Calculated properties

LiCuIn$_{2}$O$_{4}$ (#164), element: Li
functional: a learned potential, harmonic, on a structure that the potential relaxed and DFT didn't
MLIP ratio of the top to the bottom of the first phonon gap (1 if gapless): 1.08
ZPE (MLIP): 58.6 meV atom⁻¹
vibrational contribution to the entropy at T = 298 K (ML potential): 181.6 J/(mol K)
Li-projected average phonon frequency ⟨ω⟩ (ML potential): 240 1/cm
one-dimensional root-mean-square displacement of lithium at 298 K (MLIP): 0.258 Å

LuRh$_{2}$In (#225)
functional: PBEsol, quasi-harmonic to first order, at constant pressure, with the electrons' part, if any
heat capacity at constant pressure at 300 K by PBEsol: 98.8 J/(mol K)

Li2O (Fm-3m)
functional: DFT (PBEsol)
mean linear thermal expansivity at 300 K: 18.94 ppm/°C
mean Gruneisen parameter ⟨γ⟩ (300 K): 1.338
heat capacity C$_{p}$ at 300 K: 53.37 J/(mol K)
third-law entropy at 298.15 K: 36.06 J/(mol K)
measured: linear thermal expansion coefficient = 33.6 10⁻⁶/K (298 to 1273 K), heat capacity = 54.26 J/(mol K) (298 K), standard entropy = 37.6 J/(mol K) (298 K)

HfTa$_{3}$B$_{8}$ (#191)
functional: DFT (PBEsol)
mean linear thermal expansivity at 300 K: 5.915 ppm/°C
mean Gruneisen parameter ⟨γ⟩ (300 K): 1.823
heat capacity C$_{p}$ at 300 K: 199.1 J/(mol K)
third-law entropy at 298.15 K: 183.8 J/(mol K)

MgTi$_{3}$ON$_{3}$ (#123)
functional: PET-OMAD, quasi-harmonic to first order, at constant pressure (on a structure that the potential relaxed and DFT didn't)
C$_{p}$ at 300 K (MLIP): 148.8 J/(mol K)

CaPtP (#194)
functional: a learned potential, harmonic, at constant volume, on a structure that the potential relaxed and DFT didn't
lattice specific heat C$_{v}$ at 298 K (harmonic phonons, ML potential): 69.3 J/(mol K)

Sr$_{2}$SeS (#123)
functional: DFT (PBE)
mean linear thermal expansivity at 300 K: 15.62 ppm/°C
mean Gruneisen parameter ⟨γ⟩ (300 K): 1.542
heat capacity C$_{p}$ at 300 K: 98.36 J/(mol K)
third-law entropy at 298.15 K: 154.28 J/(mol K)

BaGaSiH (#156)
functional: PET-OMAD-S (machine-learned potential)
min. optical phonon freq. at Γ (imag. as negative): 112.6 1/cm
mean linear thermal expansivity at 300 K: 16.15 ppm/°C
basal-plane linear expansion coefficient α$_{⊥}$ at 300 K: 7.513 ppm/°C
c-axis coefficient of thermal expansion (CTE) at 300 K: 33.43 ppm/°C
mean Gruneisen parameter ⟨γ⟩ (300 K): 1.435
heat capacity C$_{p}$ at 300 K: 77.60 J/(mol K)

half-Heusler MgPdSb (#216)
functional: DFT (PBEsol)
min. optical phonon freq. at Γ (imag. as negative): 150.5 1/cm
mean linear thermal expansivity at 300 K: 12.59 ppm/°C
mean Gruneisen parameter ⟨γ⟩ (300 K): 1.778
heat capacity C$_{p}$ at 300 K: 73.35 J/(mol K)
third-law entropy at 298.15 K: 106.95 J/(mol K)

Hf6Be23 (Fm-3m)
functional: a learned potential, harmonic, at constant volume, on a structure that the potential relaxed and DFT didn't
lattice specific heat C$_{v}$ at 298 K (harmonic phonons, ML potential): 519 J/(mol K)

sodium molybdate (Na2MoO4) (#227)
functional: PBEsol, harmonic
upper bound over lower bound of the lowest phononic bandgap from DFT-PBEsol (taken as 1 without a gap): 1.07
zero-point vibrational energy calculated with PBEsol: 62.7 meV atom⁻¹
S$_{vib}$ (298 K, PBEsol): 159.6 J/(mol K)
PBEsol harmonic phonon heat capacity C$_{V}$ at 298 K: 137.2 J/(mol K)
measured: standard entropy = 159.4 J/(mol K) (298 K), heat capacity = 141.7 J/(mol K) (298.15 K, evaluated compilation)

RuRhSb$_{2}$ (#26), element: Sb
functional: r2SCAN, harmonic
first phonon band gap edge ratio from r2SCAN (upper/lower, 1 when there is no gap): 1
zero-point energy (r2SCAN): 29.0 meV atom⁻¹
S$_{vib}$(298 K, r2SCAN): 136.8 J/(mol K)
mean vibration frequency of antimony atoms with the r²SCAN meta-GGA: 153 1/cm
Sb-sublattice mean force constant at the r2SCAN level: 185 N/m
square root of the one-axis MSD of antimony atoms at 0 K calculated with the r²SCAN functional: 0.0323 Å

cubic perovskite barium tin oxide (BaSnO3), pressurized to 5 GPa
functional: PET-OMAD-S (machine-learned potential)
min. optical phonon freq. at Γ (imag. as negative): 132.8 1/cm
mean linear thermal expansivity at 300 K: 7.919 ppm/°C
mean Gruneisen parameter ⟨γ⟩ (300 K): 1.629
heat capacity C$_{p}$ at 300 K: 104.25 J/(mol K)
third-law entropy at 298.15 K: 122.35 J/(mol K)
measured: BaSnO3 (Pm-3m) at ambient pressure: linear thermal expansion coefficient = 9.3 10⁻⁶/K (ceramic, 300 to 1773 K, 95% dense, dilatometry)

BeH2 (P42/mnm)
functional: DFT-LDA
remark: doubtful
mean linear thermal expansivity at 300 K: 11.48 ppm/°C
basal-plane linear expansion coefficient α$_{⊥}$ at 300 K: 17.96 ppm/°C
c-axis coefficient of thermal expansion (CTE) at 300 K: -1.460 ppm/°C
mean Gruneisen parameter ⟨γ⟩ (300 K): 1.068
heat capacity C$_{p}$ at 300 K: 28.101 J/(mol K)
third-law entropy at 298.15 K: 18.525 J/(mol K)
measured: BeH2 (phase not stated): standard entropy = 4.2 cal/(mol K) (298 K)

B2 ScPt (#221), at: M
functional: PBEsol, harmonic
upper bound over lower bound of the lowest phononic bandgap from DFT-PBEsol (taken as 1 without a gap): 1.61
zero-point vibrational energy calculated with PBEsol: 24.4 meV atom⁻¹
S$_{vib}$ (298 K, PBEsol): 86.8 J/(mol K)
PBEsol harmonic phonon heat capacity C$_{V}$ at 298 K: 47.6 J/(mol K)
wavenumber of the lowest vibrational mode at the M point of the Brillouin zone (DFT-PBEsol, negative if imaginary): 31 1/cm

CdZnO$_{2}$ (#115)
functional: PET-OMAD-S (machine-learned potential)
min. optical phonon freq. at Γ (imag. as negative): 49.83 1/cm
mean linear thermal expansivity at 300 K: 2.550 ppm/°C
mean Gruneisen parameter ⟨γ⟩ (300 K): 0.371
heat capacity C$_{p}$ at 300 K: 83.44 J/(mol K)
third-law entropy at 298.15 K: 105.56 J/(mol K)

calcium fluoride (CaF2) (#225)
functional: a learned potential, quasi-harmonic to first order, at constant pressure, on a structure that the potential relaxed and DFT didn't
C$_{p}$ at 300 K (MLIP): 66.9 J/(mol K)
measured: heat capacity = 66.9 J/(mol K) (fluorite, single crystal, 296.5 K)

CdZn$_{2}$S$_{3}$ (#119)
functional: PET-OMAD-S (machine-learned potential)
min. optical phonon freq. at Γ (imag. as negative): 61.41 1/cm
mean linear thermal expansivity at 300 K: 5.800 ppm/°C
mean Gruneisen parameter ⟨γ⟩ (300 K): 0.672
heat capacity C$_{p}$ at 300 K: 137.04 J/(mol K)
third-law entropy at 298.15 K: 190.50 J/(mol K)

K$_{3}$LuSi$_{2}$O$_{6}$(OH)$_{2}$ (#2)
functional: r2SCAN, quasi-harmonic to first order, at constant pressure, with the electrons' part, if any
r2SCAN-calculated heat capacity Cp at 300 K: 282 J/(mol K)

Ir$_{4}$Zn$_{3}$Ge (#229)
functional: r2SCAN, quasi-harmonic to first order, at constant pressure, with the electrons' part, if any
r2SCAN-calculated heat capacity Cp at 300 K: 195.2 J/(mol K)

PbPd2Dy (#225)
functional: PBEsol, harmonic
upper bound over lower bound of the lowest phononic bandgap from DFT-PBEsol (taken as 1 without a gap): 1
zero-point vibrational energy calculated with PBEsol: 15.9 meV atom⁻¹
S$_{vib}$ (298 K, PBEsol): 199.2 J/(mol K)

Cu2GaAlS4 (I-4)
functional: PBEsol, harmonic
upper bound over lower bound of the lowest phononic bandgap from DFT-PBEsol (taken as 1 without a gap): 1.14
zero-point vibrational energy calculated with PBEsol: 43.7 meV atom⁻¹
S$_{vib}$ (298 K, PBEsol): 223.2 J/(mol K)

Ho2MgZrAs4 (P4/mmm)
functional: PBEsol, quasi-harmonic to first order, at constant pressure, with the electrons' part, if any
heat capacity at constant pressure at 300 K by PBEsol: 195.2 J/(mol K)

delafossite cuprous aluminate (CuAlO2) (#166), pressurized to 2 GPa
functional: PET-OMAD-S (machine-learned potential)
min. optical phonon freq. at Γ (imag. as negative): 141.2 1/cm
mean linear thermal expansivity at 300 K: 6.401 ppm/°C
basal-plane linear expansion coefficient α$_{⊥}$ at 300 K: 10.23 ppm/°C
c-axis coefficient of thermal expansion (CTE) at 300 K: -1.256 ppm/°C
mean Gruneisen parameter ⟨γ⟩ (300 K): 1.157
heat capacity C$_{p}$ at 300 K: 71.20 J/(mol K)
measured: CuAlO2 (delafossite, R-3m) at ambient pressure: linear thermal expansion coefficient = 11.2 10⁻⁶/K (along a, 298 to 1273 K), linear thermal expansion coefficient = 4.1 10⁻⁶/K (along c, 298 to 1273 K), linear thermal expansion coefficient = 4.1 10⁻⁶/K (along c)

zinc orthovanadate (Zn3V2O8) (#14)
functional: a learned potential, quasi-harmonic to first order, at constant pressure, on a structure that the potential relaxed and DFT didn't
C$_{p}$ at 300 K (MLIP): 247 J/(mol K)

titanium monoboride (TiB) (#63)
functional: PET-MAD, harmonic, at constant volume, on a structure that the potential relaxed and DFT didn't
lattice specific heat C$_{v}$ at 298 K (harmonic phonons, ML potential): 36.2 J/(mol K)

inverse perovskite Sc$_{3}$AlC
functional: DFT (PBEsol)
min. optical phonon freq. at Γ (imag. as negative): 186.2 1/cm
mean linear thermal expansivity at 300 K: 7.334 ppm/°C
mean Gruneisen parameter ⟨γ⟩ (300 K): 1.170
heat capacity C$_{p}$ at 300 K: 108.55 J/(mol K)
third-law entropy at 298.15 K: 116.65 J/(mol K)

BeAl$_{2}$Rh$_{3}$ (#164)
functional: DFT (PBEsol)
mean linear thermal expansivity at 300 K: 8.394 ppm/°C
mean Gruneisen parameter ⟨γ⟩ (300 K): 1.848
heat capacity C$_{p}$ at 300 K: 132.84 J/(mol K)
third-law entropy at 298.15 K: 141.60 J/(mol K)

Tb$_{2}$Rh$_{3}$In (#164)
functional: a learned potential, quasi-harmonic to first order, at constant pressure, on a structure that the potential relaxed and DFT didn't
C$_{p}$ at 300 K (MLIP): 147.6 J/(mol K)

LiH$_{3}$SO$_{5}$ (#9)
functional: a learned potential, harmonic, on a structure that the potential relaxed and DFT didn't
ZPE (MLIP): 160.7 meV atom⁻¹
vibrational contribution to the entropy at T = 298 K (ML potential): 138 J/(mol K)

Zr$_{5}$Al$_{3}$ (#193)
functional: PET-MAD corrected by r2SCAN, by thermodynamic integration
enthalpy of fusion from a DFT-corrected potential: 148.8 kJ/mol
solid-to-liquid volume change predicted by a DFT-corrected ML potential: 0.5 %
melting point: 1648 K
measured: Zr5Al3 (phase not stated): melting point = 1395 °C, or 1668 K (incongruent)

BaSb$_{2}$O$_{4}$ (#20)
functional: a learned potential, harmonic, at constant volume, on a structure that the potential relaxed and DFT didn't
lattice specific heat C$_{v}$ at 298 K (harmonic phonons, ML potential): 143.5 J/(mol K)